Calculations on CaCu$_3$Zn$_2$ [P6/mmm] with r2SCAN yield a share of sunlight that a flat surface absorbs of 22 %, a plasmonic quality −ε1/ε2 at 800 nm of 2.51, a reflectance at 800 nm of 86 %, a transmittance of daylight through a film 10 nm thick of 49 %, a contrast of the reflectance between polarisations at 800 nm of 12 points and a ratio of the second-greatest to the greatest of the three principal plasma energies of 0.68.
With PET-MAD-S 1.6 (machine-learned potential), we obtain for periclase (MgO) (+1.12% shear strain between [001] and [110]) an energy relative to the unstrained cell of 0.579 meV/atom and a shear stress of 1.773 GPa.
With GW (G₀W₀@LDA), we obtain for ZB GaAs (-3% biaxial strain in the (111) plane) a calculated smallest direct gap of 1.132 eV. When unstrained GaAs (sphalerite, F-43m) is measured, the band gap is 1.43 eV (at Γ).
With PBEsol, we obtain for VFeSb [F-43m] (on the lattice of NbFeSb) a largest spin moment on one atom of 0.000 μB.
Calculations on a sheet of InPN2 [P3m1] (3 layers) with PBE+D3(BJ) yield a cleavage energy of 0.41 J/m2.
Calculations on a (110)-oriented film of GaSb (about 9 Å thick, with As for the outermost Sb) with HSE06@PBE yield a calculated smallest direct gap of 1.257 eV.
With r²SCAN+rVV10, we obtain for AgPbBr$_3$ [R3c] a static permittivity of 17.3.
Calculations on NaI [Fm$\bar{3}$m] with PBEsol yield a shear modulus (Hill average) of 9.24 GPa, a Young's modulus (Hill average) of 23.53 GPa, an elastic constant C11 of 36.65 GPa, an elastic constant C12 of 7.66 GPa and an elastic constant C44 of 6.78 GPa. When it is measured, the shear modulus is 8.5 GPa (cubic, polycrystal, 293 K), the Young's modulus is 22 GPa, the C11 is 30.07 GPa (300 K), the C12 is 9 GPa (cubic, single crystal, 298 K) and the C44 is 7.33 GPa (300 K).
Calculations on Al4AsP3 [P-4m2] with PET-MAD-S 1.6 (machine-learned potential) yield a lowest optical phonon at the zone centre (negative if imaginary) of 101.2 cm⁻¹, a mean lattice thermal conductivity at 300 K of 56.89 W/(m K), a lattice thermal conductivity across the c axis at 300 K of 65.09 W/(m K), a lattice thermal conductivity along the c axis at 300 K of 40.49 W/(m K) and a mean lattice thermal conductivity at 300 K with a single isotope of each element of 56.89 W/(m K).
Calculations on Cu6B24S13 [F23] with r²SCANh yield an energy of formation of -0.41 eV/atom.
Calculations on 4H-Ge [P63/mmc] with PBE yield a lattice constant a of 4.071 Å, a lattice constant c of 13.35 Å, a density of 5.037 g/cm³, a mean distance to the nearest neighbour of 2.491 Å and a shortest distance between two atoms other than H of 2.488 Å. Experiment gives Ge (P63/mmc) a = 3.99, c = 13.107 Å (4-layer polytype, powder X-ray diffraction refinement). Experiment gives Ge (cubic, Fd-3m) a density of 5.33 g/cm³ (298 K).
Calculations on La$_2$Pt$_2$GeSi$_5$ [P4mm] with PBEsol yield a volume of 18.3 Å³/atom.